First-principles data

| Crystal | Symmetry | Case | Method | Theoretical VBM–CBM gap [eV] | observed |
|---|---|---|---|---|---|
| (110)-oriented TiHf2Mg2 surface | No. 139 | 8.5 Å thick layer | HSE06 | 0.00 | - |
| B2PAs | No. 160 | (10-10) plane strained biaxially by -1.2% | DD-PBE0 | 1.50 | - |
| Al3GaN4 | No. 156 | under uniaxial strain of +2.4% in the [0001] direction, other dimensions fixed | PBEsol | 3.02 | Al0.75Ga0.25N (alloy, wurtzite, P63mc): band gap 5.25 eV (film, 300 K, deep-UV photoluminescence) |
| Ni2GaSi | P4/mmm | - | r2SCAN | 0.00 | - |
| R-niobia | - | - | HSE06 | 3.86 | Nb2O5 (phase not stated): band gap 3.4 eV (approximate) |
| SnTiO4 | No. 109 | - | N12-SX | 3.50 | - |
| KTlBeF6 | P21/m | - | r2SCAN | 3.94 | - |
| Sc2OSe2 | No. 72 | - | HSE06 | 0.57 | - |
| RhNb2Ta | No. 40 | - | r2SCAN | 0.00 | - |
| Cu3Zn | No. 225 | - | r²SCAN+SOC | 0.00 | - |
| WInAlO6 | No. 149 | (10-10) plane strained biaxially by +1% | PBE0 | 4.40 | - |
| MnCaAs2O7 | No. 14 | - | HSE06 | 3.60 | - |
| CaTi2Cu3 | P4/mmm | - | PBEsol | 0.00 | - |
| MgSrBaP2 | No. 36 | - | HSE06 | 1.64 | - |
| OsBiSe | No. 14 | - | r2SCAN | 0.71 | - |
| BiFeTiNaO6 | No. 146 | - | r2SCAN | 0.00 | - |
| wurtzite magnesium telluride | No. 186 | cell and ions relaxed in r2SCAN+rVV10 | CAM-B3LYP | 5.99 | band gap 3.49 eV (β, wurtzite, direct) |
| RbKNa2Bi2Si2O13C2 | No. 1 | - | HSE06 | 5.25 | - |
| MgMn6(PO4)6 | P1 | - | HSE06 | 1.91 | - |
| CdAg2Br5 | No. 63 | - | HSE06 | 0.00 | - |
| BPO3 | No. 146 | - | GW (G0W0 from r²SCAN) | 7.18 | - |
| NiSr2K2As2S2 | No. 63 | - | HSE06 | 1.67 | - |
| sodium sulphite | No. 147 | - | r2SCAN | 5.44 | - |
| Al3PtLa2CaGe2 | No. 38 | - | r2SCAN | 0.00 | - |